{"compound": "orthorhombic NiRh2Ir2", "space_group": "No. 71", "method": "r²SCAN", "colour CIELAB (L*)": 91, "colour CIELAB (a*)": -1, "colour CIELAB (b*)": 2, "colour CIELAB (C*)": 2}
{"compound": "monoclinic Ca3Ag2F8", "space_group": "No. 10", "method": "r²SCAN", "mean Bader charge (Ag) [e]": 0.74, "mean Bader charge (Ca) [e]": 1.68, "mean Bader charge (F) [e]": -0.82}
{"compound": "orthorhombic V6AuAl5", "space_group": "No. 71", "method": "r²SCAN", "remark": "The state that began with all its spins parallel has lost its moments, and lies 150 meV per spin above this order in r2SCAN, which is far less than parallel spins do in the model. So its spins don't follow the model, and none of these values can be relied on", "Neel temperature [K]": 1830, "mean field temperature [K]": 2440, "Curie Weiss temperature [K]": -1860, "magnon bandwidth [meV]": 774, "fastest magnon speed [km/s]": 200}
{"compound": "BaAg2GeSeS3", "space_group": "Cm", "method": "HSE06 + spin-orbit coupling", "undoped conductivity over relaxation time (best conducting, 900 K) [×10¹⁸ per Ω m s]": 0.00052, "undoped conductivity over relaxation time (second, 900 K) [×10¹⁸ per Ω m s]": 0.00050, "undoped conductivity over relaxation time (third, 900 K) [×10¹⁸ per Ω m s]": 0.00029}
{"compound": "cubic CdS (110) grown on Cu2O (110), coincidence cell 2", "method": "r2SCAN+rVV10", "work of separation [J/m²]": 1.03, "shortest distance across [Å]": 2.11, "interface dipole [eV]": 0.193}
{"compound": "tetragonal Nb3Pt5", "space_group": "No. 123", "method": "LDA", "density of states within about 0.2 eV of the Fermi level [states/eV per atom]": 0.658}
{"compound": "monoclinic NiMn2Se3", "space_group": "No. 11", "method": "r2SCAN+rVV10", "mean Bader charge (Ni) [e]": 0.25, "mean Bader charge (Mn) [e]": 1.12, "mean Bader charge (Se) [e]": -0.83}
{"compound": "hexagonal rhenium diboride", "space_group": "No. 194", "system": "elements: metals", "method": "r²SCAN", "energy of the cheapest swap of two unlike atoms [eV]": 6.22}
{"compound": "orthorhombic Sr4In2Cu6Sn3Ge5", "space_group": "No. 42", "method": "PBEsol", "formation energy [eV/atom]": -0.4}
{"compound": "TiN(001) contact to Si(001) with sulfur substituted for silicon at the interface", "system": "1.35×10¹⁴ per cm²", "method": "r²SCAN", "remark": "a lone dopant may differ; an idealized interface; this method failed its lab check", "electron barrier [eV]": 0.58, "hole barrier [eV]": 0.20}
{"compound": "cubic In3GeO6", "space_group": "No. 206", "system": "(100) face", "method": "r²SCAN", "surface energy [J/m2]": 0.4}
{"compound": "CrRh3Pt12", "space_group": "P4/mmm", "method": "r²SCAN", "resistivity times mean free path along worst axis [×10⁻¹⁶ Ω m²]": 8.93, "spin polarisation of current [%]": -23}
{"compound": "monoclinic ScSbS3", "space_group": "No. 11", "system": "at 600 K", "method": "r2SCAN+rVV10", "cubic forces at classical thermal displacements percent of harmonic": 25, "four phonon percent of heat carrying phonons scattering": 8, "tunnelling percent of conductivity": 10}
{"compound": "trigonal Pd2In2Al", "space_group": "No. 164", "method": "r²SCAN", "quadrupole coupling size (Al) [MHz]": 15.2, "highest NQR line (Al) [MHz]": 4.56}
{"compound": "Hf4MnZn3", "space_group": "P4/mmm", "method": "r²SCAN", "theoretical band gap with spin-orbit coupling [eV]": 0.00}
{"compound": "orthorhombic SrPdF4", "space_group": "No. 70", "method": "r2SCAN shifted to the HSE06 gap", "refractive index at long wavelengths": 1.61, "electronic permittivity": 2.60, "refractive index at 589 nm": 1.64, "birefringence at long wavelengths": 0.119, "birefringence at 589 nm": 0.124, "Abbe number": 25}
{"compound": "monoclinic WMo3P6SbAs", "space_group": "No. 8", "method": "LDA", "theoretical band gap [eV]": 0.0}
{"compound": "orthorhombic Ti2PtAl", "space_group": "No. 71", "method": "r²SCAN", "states at Fermi level with spin-orbit coupling [per eV per atom]": 0.64, "cohesive energy with spin-orbit coupling [eV/atom]": 5.28}
{"compound": "amorphous SiO2–Al2O3–TiO2 (61 mol% SiO2, 22 mol% Al2O3, 17.1 mol% TiO2)", "method": "r2SCAN+rVV10", "remark": "a learned potential made the glass", "harmonic heat capacity (500 K) [J/(g K)]": 0.955, "harmonic heat capacity (600 K) [J/(g K)]": 1.01}
{"compound": "perovskite YVO3", "space_group": "No. 62", "lab value": "ordered moment 1.72 μB (low-temperature perovskite phase (below 75 K), single crystal, for V, neutron diffraction magnetic refinement)", "method": "HSE06", "theoretical gap between filled and empty levels [eV]": 2.399, "largest spin moment on one atom [μB]": 1.851}
{"compound": "hexagonal K3Sb7O9S3", "space_group": "No. 173", "method": "r²SCAN", "electron density of states mass [m_e]": 2.5, "effective density of conduction states at 300 K [per cm³]": 9.9e+19, "distance to the next conduction band [eV]": 0.05, "hole mass [m_e]": 5.3, "hole density of states mass [m_e]": 5.1, "effective density of valence states at 300 K [per cm³]": 2.9e+20}
{"compound": "trigonal MgLaCo2P2", "space_group": "No. 164", "method": "r²SCAN", "bulk modulus [GPa]": 125}
{"compound": "tetragonal Cd2SnSiAs4", "space_group": "No. 121", "system": "at 600 K", "method": "r2SCAN+rVV10", "frequency below which heat is carried (50%) [cm-1]": 32, "frequency below which heat is carried (90%) [cm-1]": 88}
{"compound": "cubic Sc3Te4", "space_group": "No. 220", "method": "r²SCAN", "volume [Å³/atom]": 27}